DFT results

compound  symmetry  system  functional  V/N [Å³/atom]  expt.
trigonal In2Ge2Te5  P312, trigonal  -  r2SCAN+rVV10  32.1  -
LiYbO2  R-3m  -  HSE06  11.5  -
Cs2InBiBr6  Fm-3m  -  HSE06  42.2  -
triclinic SICl  P1, triclinic  -  HSE06+D3  37.4  -
monoclinic InAl2CrSe6  C2/c, monoclinic  -  r²SCAN  23.6  -
tetragonal Sr2RhTaO6  I4/m, tetragonal  -  r²SCAN  12.5  -
cubic MnCo2In  Fm-3m, cubic  -  PET-OMat-S (machine-learned potential)  13.3  -
rhombohedral LaCoH6  R-3m, rhombohedral  (0001)-plane biaxial strain: -1.5%  PET-OMat-S (machine-learned potential)  8.2  -
hexagonal ZrSiC2  P63mc, hexagonal  -  PET-OMat-S (machine-learned potential)  13.6  -
A15 Cr3Rh  -  -  PBEsol  12.0  -
orthorhombic RbMgAuS2  Cmme, orthorhombic  -  r²SCAN  25.8  -
orthorhombic ScZrPdAu  Pmm2, orthorhombic  -  r²SCAN  18.9  -
LaPtIn4Ga2  P4/mmm  -  r²SCAN  22.9  -
tetragonal Ba4Hg  I4/m, tetragonal  -  BEEF-vdW  52.3  -
cubic YbMgCd2  Fm-3m, cubic  -  r²SCAN  23.1  -
Na4Ni3MnO8  C2/m  -  r2SCAN+U  9.9  -
tetragonal Hf2IrGe2  P4/mbm, tetragonal  -  r²SCAN  17.0  -
tetragonal Be4ZnTe5  I-4m2, tetragonal  -  r²SCAN  23.8  -
orthorhombic Mg2GaSbN4  Pmn21, orthorhombic  -  r2SCAN+rVV10  12.8  -
hexagonal Zn3GaN3  P63/mmc, hexagonal  -  r²SCAN  12.4  -
Bi15Po2O16Cl15  P4mm  -  HSE06+D3  18.2  -
cubic NbW  Fd-3m, cubic  -  r²SCAN  16.7  -
hexagonal SrIn2N2  P63/mmc, hexagonal  -  PBEsol  17.2  -
triclinic C8H24Cl2CuN4O8  P-1, triclinic  -  r2SCAN+rVV10  8.4  volume 9.29 Å³/atom (297 K, diffraction)